- Na3VB6O13 (P212121): r²SCAN+D4 lattice parameter a 7.636 Å, b-axis lattice constant 10.151 Å, length of lattice vector c 12.367 Å; vs expt.: a = 7.736, b = 10.188, c = 12.57 Å (273 K, diffraction, on the paper's own axes)
- monoclinic La8RuIrPt2 (P2/m): DFT-PBEsol lattice parameter a 6.735 Å, b-axis lattice constant 8.498 Å, length of lattice vector c 6.765 Å
- PdGeS3 (C2/m), Pt substituting for Pd, 25% Pt: r²SCAN+rVV10 lattice parameter a 14.21 Å, b-axis lattice constant 3.468 Å, length of lattice vector c 9.122 Å, mean distance between the dopant and its 4 nearest neighbours 2.327 Å, volume change per atom 0.154 %
- Au8Ga3Sn2 (C2/m), Zn substituting for Ga (8-fold site), 1 in 6: DFT (r2SCAN) lattice parameter a 13.82 Å, b-axis lattice constant 7.816 Å, length of lattice vector c 5.063 Å, mean distance between the dopant and its 8 nearest neighbours 2.764 Å, volume change per atom -0.297 %
- tetragonal Mg2Mo4NiRh5 (I4/mmm), (001)-plane biaxial strain: -1%: DFT (r2SCAN) lattice parameter a 3.897 Å, length of lattice vector c 22.55 Å, mass density 9.755 g cm⁻³, ⟨dNN⟩ 2.684 Å, shortest center-to-vertex distance in the Ni coordination polyhedron 2.719 Å, longest center-to-vertex distance in the Ni coordination polyhedron 2.755 Å
- tetragonal BSi2P (I-42d): DFT (r2SCAN) lattice parameter a 4.962 Å, length of lattice vector c 9.856 Å, mass density 2.681 g cm⁻³, ⟨dNN⟩ 2.083 Å, shortest center-to-vertex distance in the P coordination polyhedron 2.291 Å, longest center-to-vertex distance in the P coordination polyhedron 2.291 Å
- monoclinic Pb5S2I6 (C2/m): rVV10 lattice parameter a 14.543 Å, b-axis lattice constant 4.498 Å, length of lattice vector c 14.831 Å, crystallographic angle β 97.85 degrees; vs expt.: a = 14.338, b = 4.437, c = 14.552 Å (single crystal, single-crystal X-ray diffraction, on the paper's own axes)
- BaSnS3 (C2/m): hybrid DFT (HSE06) lattice parameter a 11.83 Å, b-axis lattice constant 6.946 Å, length of lattice vector c 6.507 Å, mass density 4.468 g cm⁻³, ⟨dNN⟩ 2.630 Å, conventional unit-cell parameter β 101.7 degrees; vs expt.: BaSnS3 (monoclinic): density 4.14 g/cm³ (experimental)